Simulation summary

[r2SCAN+rVV10] NpFr2S4 [I4/mmm]: distance to the next valence band of its spin = 0.00 eV
[HSE06] CdCaSbI [R-3m]: calculated band gap = 1.39 eV
[r²SCAN] MnFe2AlC [C2/m]: largest spin moment within a sphere = 2.61 μB
[r²SCAN] AuScO [Pbam]: volume = 15.0 Å³/atom
[r2SCAN+rVV10+SOC] SnWS4 [Pmmn], two-dimensional structure, 4-layer stack: work function = 6.07 eV
[r²SCAN] Au4Pd3Cr [Immm]: elastic constant (C11) = 201 GPa, elastic constant (C12) = 145 GPa, elastic constant (C13) = 137 GPa, elastic constant (C22) = 199 GPa, elastic constant (C23) = 137 GPa, elastic constant (C33) = 200 GPa
[HISS] Al3InP3As [P3m1], constrained to the InGa3P3As lattice: lowest optical phonon at the zone centre (negative if imaginary) = 61.65 cm⁻¹
[r²SCAN] ScZr4N5 [I4/m]: wavelength (dip in reflectance) = 400 nm, reflectance (dip in reflectance) = 6 %
[r²SCAN] Ga3AgCu4Ca2 [P-4m2]: unscreened plasma energy of free electrons = 5.89 eV, least unscreened plasma energy over polarisations = 4.94 eV, lowest plasmon = 12.00 eV, plasmonic quality −ε1/ε2 at 633 nm = 1.6, sunlight absorbed by an opaque piece = 24 %, daylight through a 10 nm film = 38 %
[HSE06] Hg3CdSTe3 [Pmm2]: calculated band gap = 0.19 eV
[r²SCAN] SnIn4Mg7 [P-3m1]: resistivity times mean free path along worst axis = 18.9 ×10⁻¹⁶ Ω m²
[r2SCAN with HSE06 band edges] Cu2MgTiS4 [I-42m], Ni on Mg's site: zero phonon line (hole capture at charge -1) = 1.26 eV, relaxation energy (hole capture at charge -1) = 0.14 eV, mean phonon energy (hole capture at charge -1) = 34 meV, emission peak if radiative (hole capture at charge -1) = 1.12 eV
[HSE06] CoFe2V [Fm-3m]: calculated band gap = 0.00 eV
[PBEsol] AlBP2 [R3m]: volume = 15.8 Å³/atom
[r²SCAN] ZnMn2 [I4/mmm]: absorption of a small sphere in water (400 to 700 nm) = 19 μm²/μm³, absorption of a small sphere in water (700 to 1350 nm) = 5.4 μm²/μm³
[HSE06] Cd3MgTe4 [P-43m], Li_{Cd} (remark: further charges may be stable): transition level above valence band (+1/0) = 0.06 eV, transition level below conduction band (+1/0) = 1.94 eV, transition level above valence band (0/-1) = 0.11 eV, transition level below conduction band (0/-1) = 1.89 eV
[r²SCAN] Ti5Si4 [P41212], (201) surface plane: work function = 4.19 eV
[r2SCAN+D3(BJ)] CaSrRb2AsP [Pm], +3% axial strain in the [100] direction (remark: doubtful): hole mass (harmonic mean over directions) = 1.234 m_e
[r²SCAN] Sr5Ba24 [Cm]: mean Bader basin volume (Ba) = 67.1 Å³, mean Bader basin volume (Sr) = 55.2 Å³
[LDA] Pb2MgSSe2 [Imm2], (100) surface plane, d_slab = 10.2 Å: work function = 4.33 eV
[r²SCAN] Y2SiO7C [P-1], 300 K: frequency below which heat is carried in 100 nm grains (50%) = 86 cm-1, frequency below which heat is carried in 100 nm grains (90%) = 236 cm-1
[optB88-vdW] In3AuBa2 [Cm], external pressure of 4 GPa: density of states within about 0.2 eV of the Fermi level = 0.740 states/eV per atom
[PBEsol+U] MnCa2O4, (010) thin film, ~14 Å thick, indexed on the ordered crystal's axes, outermost Ca replaced by Pb: largest spin moment on one atom = 3.185 μB
[r2SCAN + spin-orbit coupling] RuFe2Cr [P4/mmm]: magnetic anisotropy constant = -1.27 MJ/m³, magnetic anisotropy energy = -0.14 meV per magnetic atom, spin magnetisation = 0.73 T
[r2SCAN+rVV10] Cu2IBr4 [P1]: net spin moment (with spin-orbit coupling) = 0.98 μB per formula unit
[r²SCAN] Sn2NbHf3C2 [P3m1] (remark: metallic, and in good metals electrons carry most of the heat): bulk over shear modulus = 1.75, longitudinal sound speed = 5.00 km/s, transverse sound speed = 2.84 km/s, mean sound speed = 3.16 km/s, Debye temperature = 367 K, minimum lattice thermal conductivity = 0.90 W/(m K)
[r2SCAN0] TlAsS2 [P21/c]: volume = 27.2 Å³/atom; vs expt.: volume = 25.86 Å³/atom (diffraction)
[r²SCAN] Li4InSbO6 [C2]: mean Bader charge (Li) = 0.91 e, mean Bader charge (In) = 1.91 e, mean Bader charge (Sb) = 2.98 e, mean Bader charge (O) = -1.42 e
[r2SCAN+rVV10] SrCaSi(001) on top of cubic ZrO2(111): work of separation = 1.06 J/m², shortest distance across = 2.22 Å, interface dipole = -1.21 eV
[r²SCAN] VLa2N2 [C2/m]: plasma frequency = 2.32 eV, rms Fermi velocity = 2.61 ×10⁵ m/s, resistivity times mean free path = 26.0 ×10⁻¹⁶ Ω m², lowest plasma frequency = 1.86 eV, highest plasma frequency = 2.77 eV, resistivity times mean free path along best axis = 19.7 ×10⁻¹⁶ Ω m²
[r2SCAN+rVV10] Sn4As2Se [I4/mmm]: volume = 26.6 Å³/atom
[r2SCAN+SOC] In2Pd5Sc [I4/mmm]: density of states within about 0.4 eV of the Fermi level = 0.310 states/eV per atom